Calculated properties

TiC contact on InGaAs2(001) by r²SCAN with HSE06 band edges (remark: this method failed a lab check: a barrier's change between two contacts on one III–V crystal; this method failed a lab check: a barrier's change between two nitrides or other such compounds on Si or Ge) → Schottky barrier Φ_n -0.01 eV, Schottky barrier Φ_p 0.53 eV
AlAuNb (No. 107) by HSE06 hybrid DFT → electronic density of states near the Fermi level (within about 0.4 eV) 0.396 states/eV per atom
PtRh3Mn (No. 11) by r2SCAN meta-GGA → DOS at the Fermi level (SOC included) 1.10 per eV per atom, E_coh with spin-orbit coupling 5.05 eV per atom
Al2SrSb2 (No. 166), holes by HSE06 with spin–orbit coupling → max. power factor/τ (T = 300 K) 2.0 ×10¹⁰ W/(m K² s), max. power factor/τ (T = 600 K) 5.5 ×10¹⁰ W/(m K² s), max. power factor/τ (T = 900 K) 10 ×10¹⁰ W/(m K² s)
CdAgNaSe2 (No. 156) by r²SCAN+rVV10 → conduction-band density-of-states effective mass 0.11 m0, effective density of states in the conduction band at 300 K 9.2e+17 per cm³, energy separation between the two lowest conduction bands 1.72 eV, effective mass of holes 0.83 m0, density of states effective mass of holes 2.0 m0, valence band effective density of states N_v at 300 K 7e+19 per cm³
VIn3Na3Cl8 (No. 166) by r²SCAN+U+rVV10 → Weiss temperature θ_W -1.7 K
InCuTeS (No. 24), (0 0 1) slab, terminated by half a plane of Te over In, from the bulk band edges by HSE06 hybrid DFT → conduction band minimum below the vacuum level 3.9 eV
C7N2S2F5 (No. 15) by r²SCAN+rVV10 → cell volume per atom 13 A^3/atom [experiment: volume = 13.47 Å³/atom (90 K, diffraction)]